Task: estimate the r²SCAN result for PtNiMg2 [Cmmm].
Answer: occupation n_3d per Ni atom 9.1, occupied Ni 3d band centre relative to E_F -1.41 eV, occupation n_5d per Pt atom 9.4 and occupied Pt 5d band centre relative to E_F -3.62 eV

Q: What does r2SCAN with HSE06 band edges give for a Pm substitutional on Hf (Pm_Hf) in monoclinic Mo2HfO8 [C2/c] (optimal growth conditions for forming the defect)?
A: The midgap formation energy is 1.69 eV.

Task: estimate the r²SCAN result for AlGa2In4AsSb6 [Cm].
Answer: crystal density 5.406 g/cm3, ⟨d_NN⟩ 2.672 angstrom, a-axis length 31.87 angstrom, lattice constant b 4.459 angstrom, c 6.310 angstrom and cell angle beta (conventional cell) 101.3 °

Task: estimate the Boltzmann equation in PET-MAD, on a structure that the potential relaxed and DFT didn't result for GaLiO2 [R-3m] (temperature: 300).
Answer: direction-averaged lattice thermal conductivity at 300 K from the phonon BTE with a machine-learning interatomic potential 9.94 W m-1 K-1, κ_ph at 300 K along the most thermally conductive direction, from the BTE using a machine learning potential (MLP) 12.08 W m-1 K-1, smallest principal value of the MLIP-based BTE lattice thermal conductivity tensor at 300 K 5.66 W m-1 K-1, κ_L anisotropy (max/min) at 300 K from the phonon BTE with an ML potential 2.13, MLIP-BTE average κ_lat at 300 K with no isotope scattering 10.06 W m-1 K-1 and mode-averaged relative phonon linewidth ⟨Γ/ω⟩ (MLFF + BTE, 300 K) 3.78 %
Experiment gives GaLiO2 (Pna21) a thermal conductivity of 17 W/(m K) (single crystal, 295 K, 3-omega).